Crystal	Space group	Case	experimental value	Method	Atomic volume [Å³/atom]
K2Te3	Pnma, No. 62	-	volume = 38.32 Å³/atom (diffraction)	r2SCAN+rVV10	36.8
NbCd2Ag	P4/mmm, No. 123	-	-	mBEEF	18.6
Be3ZnSeTe3	R3m, No. 160	-	-	DFT-r2SCAN	22.7
fergusonite GdNbO4	-	-2% uniaxial strain along [010]	-	PET-OMat-S (machine-learned potential)	13.0
Ru5Ga4Ge	P4/mmm, No. 123	-	-	DFT-r2SCAN	13.5
Cs2Cu2SSe	Amm2, No. 38	-	-	DFT-HSE06	36.2
La5V3O7Se6	Pmmn	-	volume = 17.71 Å³/atom (293 K, diffraction)	DFT-r2SCAN	17.9
Sc6CoSb2	P-62m, No. 189	-	-	DFT-PBEsol	21.0
SrMoON2	P2_1/c, No. 14	-	-	DFT-r2SCAN	13.2
K3TlIn2I6	Cm, No. 8	-	-	WC	41.2
LuRu2B2	I4/mmm, No. 139	-	-	MS1	14.1
Zr2Ta2NbFe	C2/m, No. 12	-	-	DFT-PBEsol	18.1
Mg2CdZnO4	P-4m2, No. 115	-0.5% uniaxial strain along [001]	-	BLYP	13.6
BaCO3	C2/m, No. 12	-	BaCO3 (Pnma): volume = 15.23 Å³/atom (298 K, diffraction)	DFT-r2SCAN	15.7
Li2GeTeO6	R3, No. 146	-	-	DFT-r2SCAN	10.4
CoNiRhSe4	Cm, No. 8	-	-	DFT-PBEsol	16.3
SnSi4CGe4	I-4m2	-	-	DFT-PBEsol	19.8
MgNbOsGa	F-43m, No. 216	-	-	DFT-r2SCAN	15.4
Ca(Au0.25Zn0.75)2	Imma, No. 74	substitutionally disordered alloy	-	DFT-r2SCAN	21.0
Sr4Co3RuO12	P2/m, No. 10	-	-	r2SCAN+U	11.8
Ti4ReCo	Cmmm, No. 65	-	-	DFT-PBEsol	14.6
C7H12AgN5S3	P-1	-	-	r2SCAN+rVV10	10.0
Hf5TiRh8In2	P2/m, No. 10	-	-	DFT-r2SCAN	16.9
Mg2Cd3SeTe4	R3m, No. 160	+2.4% biaxial strain in the (10-10) plane	-	DFT-HSE06	34.1
CaCuScTe3	Pnma, No. 62	-	-	r2SCAN+rVV10	26.7
AlZr3N2	P6_3/mmc, No. 194	-	-	DFT-r2SCAN	14.9
Mg2AgZn3	Fmmm	-	-	DFT-r2SCAN	16.9
La4GeSi	C2/c	-	-	DFT-r2SCAN	30.2
Ir2CuAl	P4mm, No. 99	-	-	r2SCAN+rVV10	13.2
Sn5Ge4Pb3	P3m1, No. 156	-	-	DFT-r2SCAN	32.5
Na4SiGeO6	Cm, No. 8	1 + 1 superlattice	-	MACE-MPA-0 (machine-learned potential)	13.9
Zr5TaAl3C3	Cm, No. 8	-	-	HSE03	16.6